DFT results

At the DFT (r2SCAN) level, monoclinic Mg8Sn2Si (No. 12) shows a bulk modulus of 39 GPa.
Experiment gives Cd2SiO4 (Fddd) a bulk modulus of 119.2 GPa (single crystal, 298 K, single-crystal X-ray diffraction in a diamond-anvil cell to 9.51 GPa). At the DFT (LDA) level, orthorhombic Cd2SiO4 (No. 70) shows a bulk modulus of 139 GPa.
At the DFT (r2SCAN) level, Na2TeO3 (P21/c) shows a bulk modulus of 40 GPa.
According to DFT (r2SCAN), Sr5Mg4 (C2/m) has a bulk modulus of 16 GPa.
At the DFT (r2SCAN) level, G-phase Ti6Co16Si7 shows a bulk modulus of 200 GPa.
At the DFT (r2SCAN) level, hexagonal V4GeSiC2 (No. 187) shows a bulk modulus of 208 GPa.
According to DFT (r2SCAN), PdPt4Zn5 (P4/mmm) has a bulk modulus of 190 GPa.
At the DFT (r2SCAN) level, cubic CsIr2O6 (No. 227) shows a bulk modulus of 138 GPa.
At the DFT (r2SCAN) level, orthorhombic Cu(O2)(SeO3) (No. 19) shows a bulk modulus of 16 GPa.
According to DFT (r2SCAN), monoclinic K4Be3O5 (No. 15) has a bulk modulus of 52 GPa.
When KF (Fm-3m) is measured, the bulk modulus is 31.7 GPa. At the PET-MAD, Reuss's bound at 300 K, on a structure that the potential relaxed and DFT didn't level, KF (Fm-3m) shows a bulk modulus of 32 GPa.
At the DFT (r2SCAN) level, rhombohedral Sc4CoRh2Pd (No. 166) shows a bulk modulus of 127 GPa.